Calculated properties

[vdW-DF3-opt2] WCoCu (space group Imm2): density of states within about 0.2 eV of the Fermi level = 0.632 states/eV per atom, mean Fermi velocity = 3.818 10⁵ m/s
[DFT-r2SCAN] GdAgGe (space group P-62m): mean Bader charge (Gd) = 1.54 e, mean Bader charge (Ag) = -0.42 e, mean Bader charge (Ge) = -1.11 e
[r2SCAN+U shifted to the HSE06 gap] Sr2CoMoO6 (space group P21/c): calculated onset above band gap = 0.28 eV, onset of direct absorption at 10 per μm = 3.06 eV, direct absorption at 589 nm = 0.00 per μm, efficiency of an ideal solar cell 0.5 μm thick by direct absorption = 5.8 %
[r2SCAN+rVV10] AgFe2InTe4(101) (space group #121): surface energy = 0.49 J/m²
[DFT-r2SCAN] BaCaPd (space group #11): states at the Fermi level = 0.44 per eV per atom
[DFT-r2SCAN] Y2RhIr3Ga4 (space group #115): reflectance (450 nm) = 56 %, reflectance (550 nm) = 54 %, reflectance (633 nm) = 56 %, reflectance (650 nm) = 57 %
[SCAN+rVV10] LaCo2Ga2B (space group #123), +3.38% [100]/[001] shear strain: net moment = 0.29 μB per atom
[DFT-r2SCAN] ordered In0.8Ga0.2P (space group #44): lattice constant a = 4.107 Å, lattice constant b = 20.57 Å, lattice constant c = 5.817 Å, density = 4.620 g/cm³, mean distance to the nearest neighbour = 2.479 Å
[r2SCAN with spin–orbit coupling] PtAl2Br4Cl4 (space group #12): r2SCAN gap with the coupling = 1.94 eV
[DFT-PBEsol] B19 WIr, -0.75% equibiaxial strain in (100): volume = 14.6 Å³ per atom [lab value: unstrained WIr (Pmma): volume = 14.78 Å³/atom (diffraction)]
[DFT-r2SCAN] Mg4PtZn3 (space group #123): permittivity at 633 nm (ε1) = -28, permittivity at 633 nm (ε2) = 15
[DFT-r2SCAN] La2Ir3ZnGe4 (space group #115): electrons per atom (filled shells, La 5d) = 2.2, band centre from the Fermi level (filled shells, La 5d) = -2.73 eV, electrons per atom (filled shells, La 4f) = 0.2, band centre from the Fermi level (filled shells, La 4f) = -1.86 eV, electrons per atom (filled shells, Ir 5d) = 8.1, band centre from the Fermi level (filled shells, Ir 5d) = -2.74 eV
[DFT-HSE06] LiRhF6 (space group #148): calculated least direct gap = 2.02 eV
[r2SCAN+rVV10] C5H4MgN2O5 (space group #4): exfoliation energy without relaxing the layer = 75.3 meV/Å², layer spacing in the crystal = 6.14 Å, shortest contact between layers = 1.70 Å
[DFT-r2SCAN] PaRuPH (space group P4/nmm): nearest neighbours (Pa–H) = 2.31 Å, nearest neighbours (Ru–P) = 2.42 Å
[r2SCAN+rVV10] La3AgSnSe7 (space group #173): nearest neighbours (Sn–Se) = 2.49 Å, nearest neighbours (Ag–Se) = 2.56 Å, nearest neighbours (La–Se) = 3.04 Å
[DFT-HSE06] Ag2PbGeS4 (space group #40): calculated band gap = 2.31 eV [lab value: band gap = 1.82 eV (absorption onset)]
[r2SCAN+rVV10 shifted to the HSE06 gap] C10H10F2S2 (space group #2): refractive index at long wavelengths = 1.79, electronic permittivity = 3.19, refractive index at 589 nm = 1.82, birefringence at long wavelengths = 0.196, birefringence at 589 nm = 0.213, Abbe number = 28
[DFT-HSE06] CoPt2O6 (space group #162): calculated band gap = 0.00 eV
[DFT-r2SCAN] Li31MnO8SCl15 (space group P4mm) (remark: the magnetic order is undecided): largest atomic moment = 3.93 μB, magnetisation = 0.08 T, lead of parallel spins over the best other order = 0.0 meV per magnetic atom
[DFT-r2SCAN] Sr2InF7 (space group #14): volume = 13.9 Å³ per atom [lab value: volume = 13.81 Å³/atom (diffraction)]
[r2SCAN+U] ZnMoF5 (space group P21/c): mean electron mass = 0.60 electron masses
[DFT-HSE06] SnTe (space group #62), +2.4% equibiaxial strain in (100): calculated band gap = 0.96 eV [lab value: unstrained SnTe (Fm-3m): band gap = 0.2 eV]
[DFT-r2SCAN] CrTi3(PO4)6 (space group #146): energy of formation = -2.51 eV per atom
[DFT-r2SCAN] Ni3Rh2Ir2 (space group C2/m): Curie Weiss temperature = 200 K
[DFT-PBEsol] MgCdTe2 (space group Pmn21): energy relative to the Pmc21 order = -0.744 meV/atom
[DFT-r2SCAN] Mg2PN3 (space group Cmc21), -1% biaxial strain in the (100) plane: longest distance from Mg to its first shell of neighbours = 2.136 Å, strain normal to the (100) plane = 0.704 %
[DFT-r2SCAN] CaAu4Ga2Al (space group R-3m): states at the Fermi level per eV per atom of its element (Ca 3d) = 0.31, states at the Fermi level per eV per atom of its element (Au 5d) = 0.075, states at the Fermi level per eV per atom of its element (Ga 4s) = 0.079, states at the Fermi level per eV per atom of its element (Ga 4p) = 0.34, states at the Fermi level per eV per atom of its element (Al 3p) = 0.31
[HSE06 with spin–orbit coupling] HgBeTe2 (space group #122), valence-band holes: Seebeck coefficient at 300 K (doping 1e+18 per cm³) = 441 μV/K, Seebeck coefficient at 300 K (doping 1e+19 per cm³) = 251 μV/K, Seebeck coefficient at 300 K (doping 1e+20 per cm³) = 93 μV/K, Seebeck coefficient at 300 K (doping 1e+21 per cm³) = 29 μV/K
[DFT-HSE06] K3NaMg2Sn2 (space group #6): calculated band gap = 0.31 eV
[DFT-r2SCAN] Hf4IrPd (space group #124): calculated band gap = 0.00 eV
[DFT-r2SCAN] corundum-type Mg4Ta2O9 (space group #165): density = 6.22 g/cm³, energy above competing phases = -24 meV/atom, cohesive energy = 6.31 eV/atom